First-principles data

| Formula | Space group | Functional | Remark | Result | lab value |
|---|---|---|---|---|---|
| MgFeV(P2O7)2 | P1 | r²SCAN+U | - | Néel temperature 7.7 K; T_MFA 13 K; paramagnetic Curie–Weiss temperature -4.6 K; spin-wave bandwidth 2.5 meV; maximum spin wave speed c_max 0.66 km/s; minimum magnon velocity v_min 0.19 km/s | - |
| MgOs2O6 | P42/mnm | DFT (r2SCAN) | With all its spins parallel, the crystal lies 145 meV per spin above this order in r2SCAN, which is far less than in the model. So its spins don't follow the model, and none of these values can be relied on | Néel temperature 759 K; T_MFA 1100 K; paramagnetic Curie–Weiss temperature -1150 K; spin-wave bandwidth 304 meV; maximum spin wave speed c_max 110 km/s; minimum magnon velocity v_min 82 km/s | - |
| Ba2FeTeO6 | C2/m | r²SCAN+U | - | Néel temperature 16 K; T_MFA 33 K; paramagnetic Curie–Weiss temperature -51 K; spin-wave bandwidth 5.5 meV; maximum spin wave speed c_max 3.2 km/s; minimum magnon velocity v_min 1.0 km/s | - |
| AgCrHfS₄ | Cm | DFT (r2SCAN) | - | Néel temperature 38 K; T_MFA 101 K; paramagnetic Curie–Weiss temperature 46 K; spin-wave bandwidth 34 meV; maximum spin wave speed c_max 4.4 km/s | - |
| MgRh₂IrO₆ | R3 | DFT (r2SCAN) | - | Néel temperature 46 K; T_MFA 62 K; paramagnetic Curie–Weiss temperature -50 K; spin-wave bandwidth 34 meV; maximum spin wave speed c_max 20 km/s; minimum magnon velocity v_min 11 km/s | - |
| Fr2TlFeO4 | I-4 | DFT (r2SCAN) | - | Néel temperature 81 K; T_MFA 121 K; paramagnetic Curie–Weiss temperature -229 K; spin-wave bandwidth 19 meV; maximum spin wave speed c_max 12 km/s; minimum magnon velocity v_min 5.4 km/s | - |
| Sr₃LaMn₂W₂O₁₂ | P1 | DFT (r2SCAN) | - | Néel temperature 112 K; T_MFA 190 K; paramagnetic Curie–Weiss temperature -56 K; spin-wave bandwidth 163 meV; maximum spin wave speed c_max 6.0 km/s; minimum magnon velocity v_min 2.1 km/s | - |
| Cs2NbI4Br2 | I4/mmm | r²SCAN+rVV10 | - | Néel temperature 9.1 K; T_MFA 22 K; paramagnetic Curie–Weiss temperature -22 K; spin-wave bandwidth 11 meV | - |
| LaCoZn | C2/m | DFT (r2SCAN) | - | Néel temperature 392 K; T_MFA 881 K; paramagnetic Curie–Weiss temperature 748 K; spin-wave bandwidth 922 meV; maximum spin wave speed c_max 56 km/s | - |
| double perovskite Ba₂NiMoO₆ | - | r²SCAN+U | - | Néel temperature 37 K; T_MFA 51 K; paramagnetic Curie–Weiss temperature -60 K; spin-wave bandwidth 14 meV; maximum spin wave speed c_max 10 km/s | Néel temperature 64.3 K (for Ni, of the Ni moments, by neutron diffraction, on a powder) |
| La₄FeSb₂S₁₀ | Pbcm | DFT (r2SCAN) | - | Néel temperature 23 K; T_MFA 57 K; paramagnetic Curie–Weiss temperature -8.6 K; spin-wave bandwidth 10 meV; maximum spin wave speed c_max 3.5 km/s | - |
| PbCdNiF6 | P-31c | r²SCAN+U | - | Néel temperature 1.4 K; T_MFA 1.9 K; paramagnetic Curie–Weiss temperature -2.4 K; spin-wave bandwidth 0.63 meV; maximum spin wave speed c_max 0.40 km/s; minimum magnon velocity v_min 0.29 km/s | - |
| PdHfF₆ | Fm3̄m | DFT (r2SCAN) | - | Néel temperature 33 K; T_MFA 44 K; paramagnetic Curie–Weiss temperature -45 K; spin-wave bandwidth 12 meV | - |
| CuSeO3·2H2O | P212121 | r²SCAN+U | - | Néel temperature 20 K; T_MFA 32 K; paramagnetic Curie–Weiss temperature -41 K; spin-wave bandwidth 19 meV; maximum spin wave speed c_max 9.0 km/s; minimum magnon velocity v_min 4.6 km/s | - |
| BaMnSe2 | P21/c | DFT (r2SCAN) | - | Néel temperature 119 K; T_MFA 306 K; paramagnetic Curie–Weiss temperature -354 K; spin-wave bandwidth 33 meV; maximum spin wave speed c_max 16 km/s | - |
| CsNaFe₂I₈ | P3̄ | r²SCAN+U+rVV10 | - | Néel temperature 7.5 K; T_MFA 27 K; paramagnetic Curie–Weiss temperature -80 K; spin-wave bandwidth 4.7 meV; maximum spin wave speed c_max 1.8 km/s | - |
| FeIn2SnO6 | P1 | r²SCAN+U | - | Néel temperature 2.6 K; T_MFA 4.4 K; paramagnetic Curie–Weiss temperature -4.9 K; spin-wave bandwidth 0.63 meV; maximum spin wave speed c_max 0.44 km/s; minimum magnon velocity v_min 0.07 km/s | - |
| MgFeP | P4/nmm | DFT (r2SCAN) | - | Néel temperature 1010 K; T_MFA 2010 K; paramagnetic Curie–Weiss temperature 1910 K; spin-wave bandwidth 530 meV; maximum spin wave speed c_max 14 km/s; minimum magnon velocity v_min 9.2 km/s | - |
| ZrCo | Pnma | DFT (r2SCAN) | The state that began with all its spins parallel has lost its moments, and lies 24 meV per spin above this order in r2SCAN, which is far less than parallel spins do in the model. So its spins don't follow the model, and none of these values can be relied on | Néel temperature 194 K; T_MFA 256 K | - |
| Ti₃Pt₂Ga | P4/mmm | DFT (r2SCAN) | - | Néel temperature 239 K; T_MFA 431 K; spin-wave bandwidth 724 meV | - |
| KMnIrO₆ | P312 | DFT (r2SCAN) | - | Néel temperature 168 K; T_MFA 326 K; paramagnetic Curie–Weiss temperature 319 K; spin-wave bandwidth 128 meV | - |
| Sc₄ZrGa₅ | P4/mmm | DFT (r2SCAN) | - | Néel temperature 132 K; T_MFA 208 K; paramagnetic Curie–Weiss temperature 152 K | - |
| Y₇MnCl₁₂ | R3̄ | r²SCAN+rVV10 | - | Néel temperature 17 K; T_MFA 24 K; paramagnetic Curie–Weiss temperature -24 K; spin-wave bandwidth 6.1 meV | - |
| KMnScS₃ | Cmcm | DFT (r2SCAN) | - | Néel temperature 169 K; T_MFA 392 K; paramagnetic Curie–Weiss temperature -518 K; spin-wave bandwidth 50 meV; maximum spin wave speed c_max 29 km/s | - |
| güggenite (Cu₂MgO₃) | - | DFT (r2SCAN) | - | Néel temperature 184 K; T_MFA 407 K; paramagnetic Curie–Weiss temperature -214 K; spin-wave bandwidth 344 meV; maximum spin wave speed c_max 150 km/s | Néel temperature 95 K |
| Magnéli phase Ti₉O₁₇ | - | r²SCAN+U | - | Néel temperature 15 K; T_MFA 35 K; paramagnetic Curie–Weiss temperature -21 K; spin-wave bandwidth 21 meV; maximum spin wave speed c_max 7.6 km/s; minimum magnon velocity v_min 3.6 km/s | - |
| Y₂ScVO₆ | R3 | r²SCAN+U | - | Néel temperature 0.86 K; T_MFA 1.4 K; paramagnetic Curie–Weiss temperature -0.98 K; spin-wave bandwidth 0.68 meV; maximum spin wave speed c_max 0.27 km/s; minimum magnon velocity v_min 0.13 km/s | - |
| Ba₄Mn₃O₇(BO₃) | Amm2 | r²SCAN+U | - | Néel temperature 101 K; T_MFA 229 K; paramagnetic Curie–Weiss temperature 72 K; spin-wave bandwidth 52 meV; maximum spin wave speed c_max 5.3 km/s; minimum magnon velocity v_min 3.1 km/s | - |
| NaMn(SCN)₃·3H₂O | P3̄ | r²SCAN+rVV10 | - | Néel temperature 39 K; T_MFA 108 K; paramagnetic Curie–Weiss temperature -108 K; spin-wave bandwidth 11 meV; maximum spin wave speed c_max 6.9 km/s | - |
| TiCoIrGa | F4̄3m | DFT (r2SCAN) | - | Néel temperature 455 K; T_MFA 601 K; spin-wave bandwidth 513 meV; maximum spin wave speed c_max 76 km/s | - |
| BaMn₂(P₂O₇)₂ | P1̄ | r²SCAN+U | - | Néel temperature 22 K; T_MFA 32 K; paramagnetic Curie–Weiss temperature 16 K; spin-wave bandwidth 7.2 meV; maximum spin wave speed c_max 1.3 km/s; minimum magnon velocity v_min 0.46 km/s | - |
| AgZn₂WO₆ | P2₁/c | DFT (r2SCAN) | - | Néel temperature 51 K; T_MFA 89 K; paramagnetic Curie–Weiss temperature -104 K; spin-wave bandwidth 59 meV; maximum spin wave speed c_max 43 km/s; minimum magnon velocity v_min 7.7 km/s | - |